DFT results

KTa2S4 (Pmm2) | r2SCAN+rVV10 | ΔE_f -1.4 eV/atom
EuPtGaSn (Cmc2_1) | r²SCAN | largest atomic magnetic moment 6.79 μ_B | magnetisation μ_0M 0.92 T | magnitude of the spin polarization at the Fermi level 43 % | energy gain of the FM state over the most stable alternative spin configuration 1 meV per magnetic atom
Hf2SnPbSi4O16 (Imm2) | GGA-PBEsol (remark: doubtful: it includes the strain energy of another functional's geometry) | ΔH_mix relative to HfSnSi2O8 (Cmm2) and HfPbSi2O8 (Cmm2) 2.015 meV/atom
alpha-GeS, orbitals: Ge S | r2SCAN+D4 | E_exfol 26.8 meV/Å² | Ge s contribution to the monolayer valence band maximum 15 % | relative Ge-p weight at the valence band edge of the isolated layer 23 % | S s contribution to the monolayer valence band maximum 1 % | relative S-p weight at the valence band edge of the isolated layer 60 % | monolayer CBM Ge(s) fraction 3 %
Rb3Lu2(AsO4)3 (P-1) | r²SCAN | ΔE_f -2.3 eV/atom
Tc7CuSi13 (Cc) | HSE | computed minimum direct band gap 0.91 eV
Li2TlIn (Fm-3m) | GGA-PBEsol | magnetization M 0.0 Bohr magnetons per atom
Ca2InN (Cmcm), wavelength: 633, thickness: 10 | GGA-PBEsol | minimum plasma energy over polarizations 0.53 eV | reflectance R at λ = 633 nm 47 % | −ε′/ε″ (633 nm) 0.00 | lightness L* 72 | a* value 1 | CIE b* -2
ZrLi (Pm-3m), lattice fixed to that of ZrRu | GGA-PBEsol | density of states N(E) averaged over approximately E_F ± 0.2 eV 1.004 states/eV per atom | average v_F 3.362 10⁵ m/s | polarization-averaged intraband plasma energy 4.761 eV | ρ_0λ averaged over transport directions 9.145 10⁻¹⁶ Ω m²
Au2HfIn (Fm-3m) | PBEsol with the coupling to phonons | electronic specific heat coefficient γ 3.87 mJ/(mol K²)
CaMg2As2 (P-3m1) | r2SCAN+rVV10 | mean atomic volume 23 Å³ per atom; vs measured: volume 23.26 Å³/atom (diffraction)
wadeite-type K2Si4O9, temperature: 300, bands: hse06, carriers: holes, doping: 19 | AMSET (r2SCAN's bands fitted to HSE06's, with spin-orbit coupling) | μ_h (AMSET, 300 K) 3 cm²/Vs | hole drift mobility along the second-best axis at T = 300 K from AMSET 2 cm²/Vs | POP share of the total hole scattering rate at 300 K (pure crystal) 97 % | hole POP scattering rate at 300 K (undoped crystal) 195.7 per ps | hole mobility at p = 10¹⁹ cm⁻³ and 300 K (AMSET) 3 cm²/Vs | p-type conductivity at p = 10¹⁹ cm⁻³ and 300 K (AMSET) 5 S/cm